| formula | space group | case | functional | remark | ω_max(Γ) [1/cm] | experimental value |
|---|---|---|---|---|---|---|
| VSbSe3 | Pnma | - | r²SCAN+rVV10 | without LO-TO splitting | 317 | - |
| CsSr2F5 | No. 139 | - | PET-MAD-S 1.6 (machine-learned potential) | without LO-TO splitting | 361 | - |
| MgCdS2 | No. 115 | - | r2SCAN | without LO-TO splitting | 340 | - |
| NdSe2 (neodymium diselenide) | No. 14 | - | r²SCAN+rVV10 | without LO-TO splitting | 208 | - |
| Mg3Al3Sb3SO2 | No. 8 | - | SevenNet-l3i5 (machine-learned potential) | doubtful: the cell's symmetry or starting geometry may have kept it from a lower structure; without LO-TO splitting | 451 | - |
| TiSnS2Se2 | No. 6 | pressure: 2 GPa | r²SCAN+D3(BJ) | without LO-TO splitting | 340 | - |
| Li2ScTlS2Se2 | No. 1 | -0.75% strain applied along the [010] axis | PET-MAD-S 1.6 (machine-learned potential) | without LO-TO splitting | 366 | - |
| Mn2GeSe4 | No. 121 | - | r2SCAN | doubtful: it relaxed to a cell whose proportions differ from the given one's by over 8%; without LO-TO splitting | 272 | - |
| Ag2S (silver sulphide) | No. 18 | - | r²SCAN+rVV10 | without LO-TO splitting | 287 | - |
| α-bismuth niobate | - | - | HSE06 | without LO-TO splitting | 908 | highest zone-centre phonon = 894 cm⁻¹ (powder, Raman scattering at room temperature) |
| chalcopyrite BeGeN2 | - | - | PBEsol | without LO-TO splitting | 762 | - |
| Rh2Ga2Ge | No. 164 | cell parameters taken from Co2Ga2Ge | HSE06 | without LO-TO splitting | 333 | - |
| BCl | No. 137 | pressure: 1 GPa | PET-OMat-S+D3(BJ) (machine-learned potential) | without LO-TO splitting | 1386 | BCl (P42/nmc) at ambient pressure: highest zone-centre phonon = 1302 cm⁻¹ (Raman and infrared spectroscopy) |
| Ti2MoC2Si | No. 186 | - | PBEsol | without LO-TO splitting | 684 | - |
| Sr2ZrF8 | I-42m | - | r2SCAN | has imaginary modes; without LO-TO splitting | 582 | - |
| RaAc2PtO5 | P4/mbm | - | r2SCAN | without LO-TO splitting | 661 | - |
| PtGeSi | P-62m | - | HSE06 | without LO-TO splitting | 339 | - |
| Be4ZrTi | No. 71 | (001) in-plane biaxial strain of -0.5% | PBEsol | without LO-TO splitting | 635 | - |
| TaNb2TiN4 | No. 156 | - | PBEsol | without LO-TO splitting | 632 | - |
| Nd2NiMnO6 | No. 14 | - | r²SCAN+U | without LO-TO splitting | 650 | - |
| Sc2YGaN4 | No. 160 | - | r2SCAN | without LO-TO splitting | 649 | - |
| La7AgMn8O24 | Pm-3m | - | r²SCAN+U | has imaginary modes; without LO-TO splitting | 620 | - |
| D03 Fe3Ga | No. 225 | applied [001]–[110] shear of +2.25% | SevenNet-l3i5 (machine-learned potential) | without LO-TO splitting | 247 | - |
| Co3Fe | No. 59 | - | EAM (force field) | without LO-TO splitting | 310 | - |
| Y4MnOS6 | P63mc | - | r2SCAN | without LO-TO splitting | 433 | - |
| InAl3Se4 | No. 186 | pressure: 4.5 GPa | HSE06+D3(BJ) | without LO-TO splitting | 500 | - |
| Ba3SrC8 | No. 5 | applied [100]–[010] shear of +1.8% | HSE06 | without LO-TO splitting | 1939 | - |
| WSeTe | No. 6 | - | rVV10 | without LO-TO splitting | 264 | - |
| Ga5PAs4 | No. 119 | - | PET-OMAD-S+D3(BJ) (machine-learned potential) | without LO-TO splitting | 355 | - |
| Na2MgSiO4 | Pna21 | - | r2SCAN | without LO-TO splitting | 1000 | - |
| Cs2BaCd2Se4 | C2/m | +3.6% uniaxial strain along [100], other dimensions held | PBEsol | without LO-TO splitting | 189 | - |
| Ca2Nb2O7 (calcium pyroniobate) | No. 36 | - | r2SCAN | without LO-TO splitting | 887 | - |